{"compound": "Ta4Hf2C3P3", "space_group": "C2/c", "method": "r2SCAN meta-GGA", "convex hull distance ΔE_hull [meV atom⁻¹]": 14, "cohesive energy E_c [eV/atom]": 7.46, "Fermi-level density of states [per eV per atom]": 0.23, "bare Sommerfeld coefficient [mJ/(mol K²)]": 6.5, "volumetric mass density [g/cm^3]": 12.02, "formation energy per atom including spin-orbit coupling [eV/atom]": -0.996}
{"compound": "Nb5Se4", "space_group": "I4/m", "experiment": "Sommerfeld coefficient 18.09 mJ/(mol K²) (at a low temperature, by heat capacity, on a polycrystal)", "method": "r2SCAN meta-GGA", "convex hull distance ΔE_hull [meV atom⁻¹]": 12, "cohesive energy E_c [eV/atom]": 5.50, "Fermi-level density of states [per eV per atom]": 0.53, "bare Sommerfeld coefficient [mJ/(mol K²)]": 11.34, "volumetric mass density [g/cm^3]": 7.60}
{"compound": "Fe6Nb2B", "space_group": "I4/mmm", "method": "r2SCAN meta-GGA", "convex hull distance ΔE_hull [meV atom⁻¹]": 312, "cohesive energy E_c [eV/atom]": 5.12, "Fermi-level density of states [per eV per atom]": 0.74, "bare Sommerfeld coefficient [mJ/(mol K²)]": 15.57, "volumetric mass density [g/cm^3]": 8.14}
{"compound": "Ga9Rh2La", "space_group": "P6/mmm", "method": "r2SCAN meta-GGA", "convex hull distance ΔE_hull [meV atom⁻¹]": 97, "cohesive energy E_c [eV/atom]": 3.82, "Fermi-level density of states [per eV per atom]": 0.41, "bare Sommerfeld coefficient [mJ/(mol K²)]": 11.8, "volumetric mass density [g/cm^3]": 7.41}
{"compound": "SnAu2Gd2", "space_group": "P4/mbm", "method": "r2SCAN meta-GGA", "convex hull distance ΔE_hull [meV atom⁻¹]": 35, "cohesive energy E_c [eV/atom]": 4.49, "Fermi-level density of states [per eV per atom]": 0.41, "bare Sommerfeld coefficient [mJ/(mol K²)]": 4.80, "volumetric mass density [g/cm^3]": 11.44, "formation energy per atom including spin-orbit coupling [eV/atom]": -0.887}
{"compound": "AlCoSc4", "space_group": "F-43m", "method": "r2SCAN meta-GGA", "convex hull distance ΔE_hull [meV atom⁻¹]": 13, "cohesive energy E_c [eV/atom]": 4.35, "Fermi-level density of states [per eV per atom]": 0.68, "bare Sommerfeld coefficient [mJ/(mol K²)]": 9.66, "volumetric mass density [g/cm^3]": 3.69}
{"compound": "La2Pd", "space_group": "Pnma", "method": "r2SCAN meta-GGA", "convex hull distance ΔE_hull [meV atom⁻¹]": 24, "cohesive energy E_c [eV/atom]": 4.55, "Fermi-level density of states [per eV per atom]": 1.04, "bare Sommerfeld coefficient [mJ/(mol K²)]": 7.38, "volumetric mass density [g/cm^3]": 7.27}
{"compound": "Y5CN4", "space_group": "R-3m", "method": "r2SCAN meta-GGA", "convex hull distance ΔE_hull [meV atom⁻¹]": 93, "cohesive energy E_c [eV/atom]": 6.30, "Fermi-level density of states [per eV per atom]": 0.16, "bare Sommerfeld coefficient [mJ/(mol K²)]": 3.7, "volumetric mass density [g/cm^3]": 5.66}
{"compound": "AgMg4La", "space_group": "Pmma", "method": "r2SCAN meta-GGA", "convex hull distance ΔE_hull [meV atom⁻¹]": 18, "cohesive energy E_c [eV/atom]": 2.44, "Fermi-level density of states [per eV per atom]": 0.56, "bare Sommerfeld coefficient [mJ/(mol K²)]": 7.92, "volumetric mass density [g/cm^3]": 3.84}
{"compound": "ordered Ag3In0.8Al0.2", "space_group": "P4/mmm", "method": "r2SCAN meta-GGA", "convex hull distance ΔE_hull [meV atom⁻¹]": 20, "cohesive energy E_c [eV/atom]": 2.85, "Fermi-level density of states [per eV per atom]": 0.26, "bare Sommerfeld coefficient [mJ/(mol K²)]": 2.48, "volumetric mass density [g/cm^3]": 9.70}
{"compound": "U3Si2C2", "space_group": "I4/mmm", "method": "r2SCAN meta-GGA", "convex hull distance ΔE_hull [meV atom⁻¹]": 0.0, "cohesive energy E_c [eV/atom]": 6.25, "Fermi-level density of states [per eV per atom]": 0.55, "bare Sommerfeld coefficient [mJ/(mol K²)]": 9.10, "volumetric mass density [g/cm^3]": 11.07, "formation energy per atom including spin-orbit coupling [eV/atom]": -0.426}
{"compound": "alpha-Th2Fe7", "space_group": "P63/mmc", "method": "r2SCAN meta-GGA", "convex hull distance ΔE_hull [meV atom⁻¹]": 36, "cohesive energy E_c [eV/atom]": 4.91, "Fermi-level density of states [per eV per atom]": 0.78, "bare Sommerfeld coefficient [mJ/(mol K²)]": 16.65, "volumetric mass density [g/cm^3]": 9.87, "formation energy per atom including spin-orbit coupling [eV/atom]": 0.018}
{"compound": "Ga9Ir2Sr3", "space_group": "Immm", "method": "r2SCAN meta-GGA", "convex hull distance ΔE_hull [meV atom⁻¹]": 91, "cohesive energy E_c [eV/atom]": 3.73, "Fermi-level density of states [per eV per atom]": 0.30, "bare Sommerfeld coefficient [mJ/(mol K²)]": 9.9, "volumetric mass density [g/cm^3]": 7.40, "formation energy per atom including spin-orbit coupling [eV/atom]": -0.498}
{"compound": "Ta2Ru5B2As", "space_group": "P4/mbm", "method": "r2SCAN meta-GGA", "convex hull distance ΔE_hull [meV atom⁻¹]": 0.0, "cohesive energy E_c [eV/atom]": 6.80, "Fermi-level density of states [per eV per atom]": 0.28, "bare Sommerfeld coefficient [mJ/(mol K²)]": 6.6, "volumetric mass density [g/cm^3]": 12.59, "formation energy per atom including spin-orbit coupling [eV/atom]": -0.536}
{"compound": "Ir6TiZr5", "space_group": "C2/m", "method": "r2SCAN meta-GGA", "convex hull distance ΔE_hull [meV atom⁻¹]": 4, "cohesive energy E_c [eV/atom]": 7.30, "Fermi-level density of states [per eV per atom]": 0.34, "bare Sommerfeld coefficient [mJ/(mol K²)]": 9.6, "volumetric mass density [g/cm^3]": 12.93, "formation energy per atom including spin-orbit coupling [eV/atom]": -0.970}
{"compound": "Ba2Zn6In", "space_group": "P-3m1", "method": "r2SCAN meta-GGA", "convex hull distance ΔE_hull [meV atom⁻¹]": 122, "cohesive energy E_c [eV/atom]": 1.91, "Fermi-level density of states [per eV per atom]": 0.46, "bare Sommerfeld coefficient [mJ/(mol K²)]": 9.81, "volumetric mass density [g/cm^3]": 6.26}